{"formula": "scheelite-type YAsO4", "sg": "I41/a", "xc": "MACE-MPA-0 (machine-learned potential)", "remark": "without LO-TO splitting", "highest phonon wavenumber at q = 0 (without LO–TO splitting) [1/cm]": 773, "experiment": "YAsO4 (I41/amd): highest zone-centre phonon 888 cm⁻¹ (powder, Raman)"}
{"formula": "copper hafnium iodide (Cu₂HfI₆)", "sg": "P1", "xc": "r2SCAN+D4", "E_f [eV per atom]": -0.67}
{"formula": "Ca2Mg3Ga", "sg": "R-3m", "xc": "r2SCAN", "E_f [eV per atom]": -0.22}
{"formula": "calcium mercury bromide (Ca₃HgBr₈)", "sg": "R3̄m", "xc": "r2SCAN+rVV10", "computed minimum direct energy gap [eV]": 2.14, "bandgap calculated with spin–orbit coupling (SOC) [eV]": 2.09}
{"formula": "rubidium calcium neptunium oxide (Rb₂Ca₂NpO₆)", "sg": "C2/m", "xc": "r2SCAN+U", "site-resolved magnetic moment (Np) [μ_B]": 1.07}
{"formula": "Ru3Sb2", "sg": "P-3m1", "xc": "MS0", "E_f [eV per atom]": 0.10}
{"formula": "strontium nickel nitride (SrNiN₃)", "sg": "C2/m", "xc": "r2SCAN", "energy above the ground-state hull [meV atom⁻¹]": 58, "atomization energy per atom [eV per atom]": 4.50, "crystal density [g/cm³]": 3.69}
{"formula": "intermetallic FrAuGa", "sg": "Cmce", "xc": "r2SCAN", "spectral reflectance R(λ) at 450 nm [%]": 41, "spectral reflectance R(λ) at 550 nm [%]": 46, "spectral reflectance R(λ) at 633 nm [%]": 41, "spectral reflectance R(λ) at 650 nm [%]": 40}
{"formula": "potassium niobium oxide (K₃NbO₄)", "sg": "I4̄2m", "xc": "HSE06", "net spin moment [μB/atom]": 0.00}
{"formula": "Zn3AsP", "sg": "P21/m", "xc": "r2SCAN", "energy above the ground-state hull [meV atom⁻¹]": 86, "atomization energy per atom [eV per atom]": 2.30, "crystal density [g/cm³]": 5.18}
{"formula": "yttrium iron gallium carbide (Y₂FeGaC)", "sg": "P4/mmm", "xc": "r2SCAN", "net spin moment [μB/atom]": 0.00}
{"formula": "palladium tin antimonide (Pd₇SnSb₂)", "sg": "I4/mmm", "xc": "r2SCAN", "density of states at the Fermi energy including spin-orbit interaction [per eV per atom]": 0.27}
{"formula": "Zn2CrTa2O8", "sg": "P-1", "xc": "r2SCAN", "average chromium spin moment with its induced spin polarisation included [μ_B]": 3.96}
{"formula": "SrNiIn4", "sg": "Cmcm", "case": "(100) surface, ending in SrNiIn4 over SrNiIn4", "xc": "r2SCAN", "average surface stress (fxx + fyy)/2 (positive in tension) [N/m]": 1.2}
{"formula": "NdMg2Pd9", "sg": "P4/mmm", "case": "neutral Nd vacancy, Nd-rich", "xc": "r2SCAN", "defect formation enthalpy ΔHf [eV]": 4.63}
{"formula": "Mn₄SiO₄(TeO₃)Br₂", "sg": "P2₁/m", "xc": "r2SCAN+U+rVV10", "shear modulus [GPa]": 20.8, "Young's modulus of elasticity [GPa]": 56.4, "ν": 0.36, "crystal density [g/cm³]": 4.71, "K [GPa]": 58.9, "elastic anisotropy (universal index)": 2.6}
{"formula": "Ca2MnIr4Ge3", "sg": "P-4m2", "xc": "r2SCAN", "remark": "metallic, and in good metals electrons carry most of the heat", "Pugh ratio (K/G)": 2.86, "speed of sound (longitudinal) [km s⁻¹]": 4.52, "sound velocity vT (shear mode) [km s⁻¹]": 2.21, "mean sound speed [km s⁻¹]": 2.48, "TD [K]": 282, "minimum lattice contribution to the thermal conductivity [W/(m·K)]": 0.73}
{"formula": "NpCuAsO", "sg": "P4/nmm", "xc": "HSE06", "net spin moment [μB/atom]": 0.80}
{"formula": "Cu₃PSe₃S", "sg": "Cm", "case": "Cu monovacancy, at (0, 0, 0) on Wyckoff site 2a, growth optimized to form this defect", "xc": "r2SCAN with HSE06 band edges", "formation energy in the 0 charge state with the Fermi level at the valence band maximum [eV]": 0.23, "formation energy in the -1 charge state with the Fermi level at the valence band maximum [eV]": 0.27}
{"formula": "a-B₂O₃-Li₂O-Al₂O₃ (molar ratio 65:27:8)", "xc": "r2SCAN+rVV10", "remark": "a learned potential made the glass", "mass per unit volume [g/cm³]": 2.088, "Young's modulus of elasticity [GPa]": 44.8, "average number of nearest neighbors per cation": 3.51, "mean nearest-neighbour bond distance [Å]": 1.621, "formation energy per atom [eV per atom]": -2.58}
{"formula": "intermetallic Ag₆In₅Ga", "sg": "Immm", "xc": "r2SCAN", "lightness in the CIE L*a*b* color space": 89, "a* value": 3, "b*": -5, "C*ab": 6}
{"formula": "intermetallic LaCuIn(112̄1) slab", "sg": "P6̄2m", "case": "terminated by a half-occupied layer of CuIn over 2 Cu", "xc": "r2SCAN", "vacuum work function [eV]": 3.39}
{"formula": "CuAs₂O₄", "sg": "P4₂/mbc", "case": "(110) plane strained biaxially by +0.75%", "xc": "r2SCAN+D3(BJ)", "remark": "doubtful", "direction-averaged hole mass mh (harmonic mean) [m₀]": 2.681}
{"formula": "intermetallic Au₃Ag₄In₂(100) slab", "sg": "C2/m", "case": "8.8 Å slab", "xc": "r2SCAN+SOC", "remark": "doubtful", "near-Fermi-level density of states (DOS, window half-width ≈ 0.2 eV) [states/eV per atom]": 0.343}
{"formula": "ScCuCo2C", "sg": "P4/mmm", "xc": "rev-vdW-DF2", "near-Fermi-level density of states (DOS, window half-width ≈ 0.4 eV) [states/eV per atom]": 0.768}
{"formula": "WC-type MoC", "case": "+2% strain along [11̄00], no Poisson relaxation", "xc": "BEEF-vdW", "near-Fermi-level density of states (DOS, window half-width ≈ 0.2 eV) [states/eV per atom]": 0.225, "average Fermi velocity [10⁵ m/s]": 5.387, "strain energy [meV atom⁻¹]": 7.777, "applied uniaxial stress (σ > 0 for tension) [GPa]": 11.66}
{"formula": "intermetallic MgInSn₄", "sg": "C2/m", "xc": "r2SCAN", "E_f [eV per atom]": 0.07}
{"formula": "face-centered cubic Al(111)/hexagonal CuI(112̄0)", "xc": "r2SCAN+rVV10", "remark": "this method failed a lab check: work of separation", "interface separation energy [J m⁻²]": 0.633}
{"formula": "platinum fluoride (PtF₄)", "sg": "Fdd2", "xc": "r2SCAN", "powder SHG coefficient [pm/V]": 13.1, "largest second-harmonic generation d coefficient for all-parallel polarisations [pm/V]": 16.9, "nonlinear optical Miller delta δM [pm/V]": 0.735}
{"formula": "tantalum niobium selenide (TaNbSe₃)", "sg": "P2₁/m", "xc": "r2SCAN", "5d-projected local density of states at the Fermi level per eV per tantalum atom": 0.75, "4d-projected local density of states at the Fermi level per eV per niobium atom": 0.45, "4p-projected local density of states at the Fermi level per eV per selenium atom": 0.11}
{"formula": "Ta2Co2AlSb", "sg": "I-42d", "xc": "HSE06 with spin–orbit coupling", "ratio of electrical conductivity to relaxation time at 600 K without doping [×10¹⁸ per Ω m s]": 2.4e-05, "ratio of electrical conductivity to relaxation time at 900 K without doping [×10¹⁸ per Ω m s]": 0.0035}
{"formula": "cesium osmium iridium phosphide (CsOsIrP₂)", "sg": "I4̄m2", "xc": "HSE06", "bandgap calculated with spin–orbit coupling (SOC) [eV]": 0.00}